LaRh$_2$IrB (P4/mmm) by DFT-r2SCAN -> cell volume per atom 15.6 Å³ per atom
PoCl$_2$ (P4/mmm), started as Pmmm by HISS -> cell volume per atom 27.3 Å³ per atom [measured: PoCl2 (Pmmm): volume 23.77 Å³/atom (diffraction)]
C$_4$H$_{12}$Cl$_2$PtS$_2$ (P2$_1$/c) by HSE06+D3 -> cell volume per atom 11.7 Å³ per atom
SrLiSb (P6$_3$/mmc) by DFT (LDA) -> cell volume per atom 26.1 Å³ per atom [measured: SrLiSb (Pnma): volume 27.29 Å³/atom (diffraction)]
alpha-GeSe by B3LYP (remark: it relaxed far from the starting structure) -> cell volume per atom 30.3 Å³ per atom [measured: volume 22.91 Å³/atom (diffraction)]
Li$_3$In$_2$AlTe$_6$ (I$\bar{4}$2d) by DFT-r2SCAN -> cell volume per atom 32.3 Å³ per atom
ZrTi$_2$N$_4$ (Pnma) by DFT-r2SCAN -> cell volume per atom 10.3 Å³ per atom
AgGa$_{11}$Sn (C2/m) by DFT-r2SCAN -> cell volume per atom 19.4 Å³ per atom
Ti$_3$Rh$_6$FeCo$_2$ (C2/m) by GAM (remark: not the ground state; doubtful: it relaxed to a cell whose proportions differ from the given one's by over 8%) -> cell volume per atom 14.0 Å³ per atom
AuRhSe$_2$ (R$\bar{3}$m) by DFT (LDA) -> cell volume per atom 21.4 Å³ per atom
MgRh$_2$Al$_3$ (Cmcm) by DFT-r2SCAN -> cell volume per atom 17.4 Å³ per atom
FeIr$_4$ (C2/m) by PET-OMat-S (machine-learned potential) -> cell volume per atom 13.8 Å³ per atom